{"compound": "AlPtTi2", "space_group": "P4/mmm, No. 123", "method": "r²SCAN", "formation energy [eV per atom]": -0.7}
{"compound": "Ga5Mn5Li2", "space_group": "P-3m1, No. 164", "method": "r²SCAN", "formation energy [eV per atom]": -0.2}
{"compound": "RuY2Si3", "space_group": "P6/mmm, No. 191", "method": "r2SCAN+rVV10, from the Fermi surface", "mean plasma frequency [eV]": 2.98}
{"compound": "NbBeB", "space_group": "P-6m2", "method": "r²SCAN", "net magnetic moment [μB per atom]": 0.0}
{"compound": "Hf2O", "space_group": "P-3m1, No. 164", "method": "r²SCAN", "resistivity at 300 K [μΩ cm]": 22}
{"compound": "SrMn2O4", "space_group": "Ama2", "method": "r2SCAN+U+rVV10", "volume [Å³ per atom]": 12}
{"compound": "beta-AgLi", "space_group": "Pm-3m, No. 221", "system": "+2% biaxial strain in the (110) plane", "method": "r²SCAN", "lowest optical phonon at the zone centre (negative if imaginary) [cm⁻¹]": 292.0}
{"compound": "MoZr2N", "space_group": "P63/mmc, No. 194", "method": "TPSS", "density of states within about 0.2 eV of the Fermi level [states/eV per atom]": 1.051}
{"compound": "ScNaS2", "space_group": "I41/amd, No. 141", "system": "temperature: 300, bands: hse06, carriers: holes, doping: 19", "method": "AMSET (r2SCAN's bands fitted to HSE06's, with spin-orbit coupling)", "share of polar phonons in the pure crystal's scattering of holes at 300 K [%]": 95, "rate at which polar phonons scatter holes in the pure crystal at 300 K [per ps]": 102.6, "Seebeck coefficient with 10¹⁹ holes per cm³ at 300 K by AMSET [μV/K]": 268}
{"compound": "KSbS2", "space_group": "R-3m", "method": "PBE", "bulk modulus [GPa]": 40}
{"compound": "antiperovskite Sr3NSb", "space_group": "Pm-3m", "method": "LDA", "lowest optical phonon at the zone centre (negative if imaginary) [cm⁻¹]": 76.36}
{"compound": "NaMg3In4", "space_group": "P4/mmm", "method": "r²SCAN", "density [g/cm³]": 4.90, "energy above competing phases [meV/atom]": 15, "cohesive energy [eV/atom]": 2.14, "states at Fermi level [per eV per atom]": 0.37}
{"compound": "Zr2TaC2N", "space_group": "P-3m1", "method": "PET-OMAD-S (machine-learned potential)", "shear modulus (Hill average) [GPa]": 156.0, "Young's modulus (Hill average) [GPa]": 387.9, "elastic constant C11 [GPa]": 443.9, "elastic constant C12 [GPa]": 140.8, "elastic constant C13 [GPa]": 170.1, "elastic constant C33 [GPa]": 421.0}
{"compound": "PbCuRh2", "space_group": "Fm-3m, No. 225", "method": "r²SCAN", "density [g/cm³]": 12.90, "energy above competing phases [meV/atom]": 26, "cohesive energy [eV/atom]": 4.45, "states at Fermi level [per eV per atom]": 0.40}
{"compound": "rocksalt barium monoselenide", "method": "GW (G0W0 from PBE)", "computed band gap [eV]": 3.1, "measured": "band gap 3.58 eV"}
{"compound": "NaYO2", "space_group": "I41/amd", "method": "r²SCAN", "density [g/cm³]": 4.42, "cohesive energy [eV/atom]": 5.77}
{"compound": "UCa3As4", "space_group": "I4/mmm, No. 139", "method": "r2SCAN+rVV10", "volume [Å³ per atom]": 25}
{"compound": "Mg2BaSb2", "space_group": "P-3m1, No. 164", "method": "LDA", "volume [Å³ per atom]": 31, "measured": "volume 31.92 Å³/atom (diffraction)"}
{"compound": "fcc aluminium", "system": "-0.8% biaxial strain in the (111) plane", "method": "PBE", "density of states within about 0.2 eV of the Fermi level [states/eV per atom]": 0.389, "mean Fermi velocity [10⁵ m/s]": 14.99, "Drude plasma energy (mean over directions) [eV]": 12.40, "Drude plasma energy (in the basal plane) [eV]": 12.31, "Drude plasma energy (along c) [eV]": 12.59, "resistivity times mean free path, ρλ (mean over directions) [10⁻¹⁶ Ω m²]": 5.064, "measured": "unstrained Al (Fm-3m): plasma energy 12.5 eV (Drude fit to optical data), plasma energy 14.98 eV, plasma energy 15.1 eV (Drude plasma energy), product of resistivity and mean free path 7.6 10⁻¹⁶ Ω m² (single crystal, by Fuchs' model, residual resistivity against thickness)"}
{"compound": "MgHgPO4", "space_group": "P-1", "method": "r²SCAN", "net magnetic moment [μB per atom]": 0.0}
{"compound": "LiBe2BO3F2", "space_group": "Ccc2, No. 37", "method": "r2SCAN+rVV10", "lowest optical vibration at Γ [cm⁻¹]": 62, "highest vibration at Γ, with the longitudinal shift [cm⁻¹]": 1426}
{"compound": "ScLaGe", "space_group": "I4/mmm, No. 139", "method": "r2SCAN+rVV10", "volume [Å³ per atom]": 26}
{"compound": "Bi2GaBaRb", "space_group": "C2/m, No. 12", "method": "r²SCAN", "density [g/cm³]": 5.89, "energy above competing phases [meV/atom]": 7, "cohesive energy [eV/atom]": 2.70}
{"compound": "RhPrGe", "space_group": "P4/nmm, No. 129", "system": "(001) face", "method": "r²SCAN", "surface energy [J/m²]": 0.5}